Calculations on monoclinic Ta32N3 (P2/m) with r2SCAN yield a hull distance of 17 meV atom⁻¹, a cohesion energy of 7.94 eV/atom, a total density of states (TDOS) at E_F of 0.86 per eV per atom, a bare Sommerfeld coefficient of 71.4 mJ/(mol K²), a mass density of 16.31 g/cm^3 and a ΔH_f (incl. SOC) of -0.260 eV/atom.

With r2SCAN, we obtain for Y2Cu4Zn5 (Immm) a hull distance of 84 meV atom⁻¹, a cohesion energy of 3.09 eV/atom, a total density of states (TDOS) at E_F of 0.41 per eV per atom, a bare Sommerfeld coefficient of 10.7 mJ/(mol K²) and a mass density of 7.01 g/cm^3.

Calculations on monoclinic K2LiMnO4 (C2/m) with r²SCAN+U yield a heat capacity C_v at 50 K of 38.4 J/(mol K), a heat capacity C_v at 100 K of 84.8 J/(mol K), a heat capacity C_v at 200 K of 133.6 J/(mol K), a heat capacity C_v at 298 K of 158.4 J/(mol K), a heat capacity C_v at 600 K of 185.6 J/(mol K) and a heat capacity C_v at 1000 K of 194.4 J/(mol K).

Calculations on monoclinic CoPt2Se6 (C2/m) with r²SCAN+rVV10 yield a hull distance of 49 meV atom⁻¹, a cohesion energy of 4.08 eV/atom, a total density of states (TDOS) at E_F of 0.34 per eV per atom, a bare Sommerfeld coefficient of 7.20 mJ/(mol K²), a mass density of 8.13 g/cm^3 and a ΔH_f (incl. SOC) of -0.365 eV/atom.

With r2SCAN, we obtain for tetragonal MgZr2Au (P4mm) a hull distance of 56 meV atom⁻¹, a cohesion energy of 4.47 eV/atom, a total density of states (TDOS) at E_F of 0.40 per eV per atom, a bare Sommerfeld coefficient of 3.76 mJ/(mol K²), a mass density of 7.94 g/cm^3 and a ΔH_f (incl. SOC) of -0.349 eV/atom.

Calculations on a-Co64Si10B26 (at.%) with r2SCAN (remark: a learned potential made the glass) yield a S_vib at T = 300 K of 2.68 k_B per atom and a zero-point energy of 56.1 meV atom⁻¹.

Calculations on tetragonal CuAgZn4 (P4/mmm) with r2SCAN yield a hull distance of 37 meV atom⁻¹, a cohesion energy of 2.15 eV/atom, a total density of states (TDOS) at E_F of 0.19 per eV per atom, a bare Sommerfeld coefficient of 2.64 mJ/(mol K²) and a mass density of 8.58 g/cm^3.

Calculations on Ba3Ru2Sn7 (Cmmm) with r2SCAN yield a hull distance of 118 meV atom⁻¹, a cohesion energy of 3.89 eV/atom, a total density of states (TDOS) at E_F of 0.57 per eV per atom, a bare Sommerfeld coefficient of 16.2 mJ/(mol K²), a mass density of 6.96 g/cm^3 and a ΔH_f (incl. SOC) of -0.427 eV/atom.

With r2SCAN, we obtain for tetragonal CaY2Ni (P4/mmm) a hull distance of 88 meV atom⁻¹, a cohesion energy of 3.85 eV/atom, a total density of states (TDOS) at E_F of 0.73 per eV per atom, a bare Sommerfeld coefficient of 6.84 mJ/(mol K²) and a mass density of 4.09 g/cm^3.

Calculations on C15 ZrCr2 with PBEsol+DMFT yield an electronic heat capacity coefficient of 4.980 mJ/(mol K²).

Calculations on RbH3P2O6 (P-1) with a learned potential, harmonic, at constant volume, on a structure that the potential relaxed and DFT didn't yield a MLIP harmonic C_V(298 K) of 163 J/(mol K).

With r2SCAN, we obtain for Zr2Cu3Zn (P63/mmc) a hull distance of 55 meV atom⁻¹, a cohesion energy of 4.27 eV/atom, a total density of states (TDOS) at E_F of 0.81 per eV per atom, a bare Sommerfeld coefficient of 11.40 mJ/(mol K²) and a mass density of 7.87 g/cm^3.

With r2SCAN, we obtain for monoclinic Co2Rh2Pt (C2/m) a hull distance of 54 meV atom⁻¹, a cohesion energy of 5.22 eV/atom, a total density of states (TDOS) at E_F of 0.93 per eV per atom, a bare Sommerfeld coefficient of 10.90 mJ/(mol K²), a mass density of 13.06 g/cm^3 and a ΔH_f (incl. SOC) of -0.018 eV/atom.

With r2SCAN, we obtain for Ba2NiAu (Amm2) a hull distance of 113 meV atom⁻¹, a cohesion energy of 3.35 eV/atom, a total density of states (TDOS) at E_F of 0.68 per eV per atom, a bare Sommerfeld coefficient of 6.40 mJ/(mol K²), a mass density of 6.96 g/cm^3 and a ΔH_f (incl. SOC) of -0.315 eV/atom.

With r2SCAN, we obtain for Sc3CuGa3Ge2 (P-62m) a hull distance of 27 meV atom⁻¹, a cohesion energy of 4.22 eV/atom, a total density of states (TDOS) at E_F of 0.39 per eV per atom, a bare Sommerfeld coefficient of 8.28 mJ/(mol K²) and a mass density of 5.95 g/cm^3.

With r2SCAN, we obtain for orthorhombic ordered Al0.5In0.5N (Pmc21) a min. optical phonon freq. at Γ (imag. as negative) of 98.56 cm-1, an average linear thermal expansion coefficient at 300 K of 3.487 ppm/°C, a Gruneisen gamma at 300 K of 0.806, an isobaric heat capacity C_p at T = 300 K of 34.64 J/(mol K) and a S(298.15 K) of 31.80 J/(mol K).

Calculations on trigonal Sr2CaSe3 (P-3m1) with PET-OMAD-S (machine-learned potential) yield a min. optical phonon freq. at Γ (imag. as negative) of 78.58 cm-1, an average linear thermal expansion coefficient at 300 K of 15.82 ppm/°C, a linear thermal expansion coefficient perpendicular to the c axis at 300 K of 12.15 ppm/°C, a c-axis coefficient of thermal expansion (CTE) at 300 K of 23.16 ppm/°C, a Gruneisen gamma at 300 K of 1.520 and an isobaric heat capacity C_p at T = 300 K of 147.96 J/(mol K).

With r2SCAN, we obtain for tetragonal MgFe2Pd9 (P4/mmm) a hull distance of 6 meV atom⁻¹, a cohesion energy of 4.25 eV/atom, a total density of states (TDOS) at E_F of 0.69 per eV per atom, a bare Sommerfeld coefficient of 19.4 mJ/(mol K²) and a mass density of 10.34 g/cm^3.

With r2SCAN, we obtain for cubic Sc2CuAg (Fm-3m) a hull distance of 25 meV atom⁻¹, a cohesion energy of 3.95 eV/atom, a total density of states (TDOS) at E_F of 0.64 per eV per atom, a bare Sommerfeld coefficient of 6.00 mJ/(mol K²) and a mass density of 5.86 g/cm^3.

With r²SCAN, harmonic, we obtain for sodalite-type Ca4Al6O12Te an edge wavenumber ratio ν_high/ν_low for the first gap in the r2SCAN lattice vibration spectrum (1 in the absence of a gap) of 1.09, a zero-point energy (r2SCAN) of 77.0 meV atom⁻¹ and a vibrational contribution to the entropy at 298 K using the r²SCAN functional of 444 J/(mol K).

Calculations on the (0001) surface plane of rhombohedral Y2Pd6B (R-3m) (9.3-Å-thick slab) with PBEsol+DMFT yield an electronic heat capacity coefficient of 11.781 mJ/(mol K²).

With r²SCAN with the coupling to phonons, we obtain for Nb2C (P-3m1) a γ (r2SCAN, with SOC correction if any) of 2.06 mJ/(mol K²). Measurements on NbC0.5 (alloy, orthorhombic) find a Sommerfeld coefficient of 0.839 mJ/(mol K²).

Calculations on β-Li2TiO3 with r2SCAN yield a vibrational entropy at 100 K of 14.4 J/(mol K), a vibrational entropy at 200 K of 54.0 J/(mol K), a vibrational entropy at 298 K of 93.0 J/(mol K), a vibrational entropy at 600 K of 181.8 J/(mol K) and a vibrational entropy at 1000 K of 254.4 J/(mol K). Experiment gives it a standard entropy of 91.74 J/(mol K) (298.15 K, National Bureau of Standards selected value).

Calculations on Ni3InAs (Pmmn) with r2SCAN yield a hull distance of 25 meV atom⁻¹, a cohesion energy of 4.06 eV/atom, a total density of states (TDOS) at E_F of 0.50 per eV per atom, a bare Sommerfeld coefficient of 5.90 mJ/(mol K²) and a mass density of 8.87 g/cm^3.